Computed values

compound, space group, case, experiment, functional, remark, result
rock-salt ScSb, Fm-3m, -, -, GGA-PBEsol, -, electron-phonon coupling constant λ 0.116; electrons' mean free path at 300 K 25.59 nm
ZrN, Fm-3m, on the lattice of ZrC, unstrained ZrN (Fm-3m): electron–phonon coupling constant = 0.6266 (by McMillan's formula), r²SCAN, -, electron-phonon coupling constant λ 1.098; electrons' mean free path at 300 K 3.211 nm
K, Im-3m, -, electron–phonon coupling constant = 0.13 (recommended thermodynamic lambda), r²SCAN, -, electron-phonon coupling constant λ 0.100; electrons' mean free path at 300 K 67.72 nm
NbH2, Fm-3m, on the lattice of VH2, -, r²SCAN, -, electron-phonon coupling constant λ 0.393; electrons' mean free path at 300 K 11.83 nm
hcp Cd, -, +1.5% biaxial strain in the (10-10) plane, "unstrained Cd (hcp, P63/mmc): electron–phonon coupling constant = 0.38", GGA-PBEsol, -, electron-phonon coupling constant λ 0.600; electrons' mean free path at 300 K 12.40 nm
fcc Ca, Fm-3m, +3% shear strain between [001] and [110], -, r²SCAN, doubtful, electron-phonon coupling constant λ 0.125
L12 Ir3Zr, Pm-3m, -, -, GGA-PBEsol, "doubtful: the k-mesh, or the interpolation on it, may be too coarse", electron-phonon coupling constant λ 0.394
Cu, Fm-3m, at 12 GPa, Cu (Fm-3m) at ambient pressure: electron–phonon coupling constant = 0.13 (tunnelling), r²SCAN, -, electron-phonon coupling constant λ 0.110; electrons' mean free path at 300 K 45.42 nm
In2Au, Fm-3m, at 8 GPa, -, GGA-PBEsol, -, electron-phonon coupling constant λ 0.295; electrons' mean free path at 300 K 21.74 nm
face-centered cubic Ir, -, at 5 GPa, "Ir (Fm-3m) at ambient pressure: electron–phonon coupling constant = 0.34 (by McMillan's formula, inverted McMillan formula from Tc and the Debye temperature)", GGA-PBEsol, -, electron-phonon coupling constant λ 0.382; electrons' mean free path at 300 K 9.663 nm
B2 MgY, Pm-3m, -, -, r²SCAN, -, electron-phonon coupling constant λ 0.386; electrons' mean free path at 300 K 4.069 nm
Ag, Fm-3m, -, electron–phonon coupling constant = 0.11 (tunnelling), r²SCAN, -, electron-phonon coupling constant λ 0.138; electrons' mean free path at 300 K 49.66 nm
CrB-type CaSi, Cmcm, -, -, GGA-PBEsol, -, electron-phonon coupling constant λ 0.258; electrons' mean free path at 300 K 8.567 nm
rock-salt ZrC, Fm-3m, -, -, GGA-PBEsol, -, electron-phonon coupling constant λ 0.172; electrons' mean free path at 300 K 22.20 nm
AlB2-type ScB2, -, +0.75% shear strain between [11-20] and [1-100], -, r²SCAN, -, electron-phonon coupling constant λ 0.319; electrons' mean free path at 300 K 13.47 nm
beta-AlLi, Fd-3m, -, -, r²SCAN, -, electron-phonon coupling constant λ 0.221; electrons' mean free path at 300 K 15.57 nm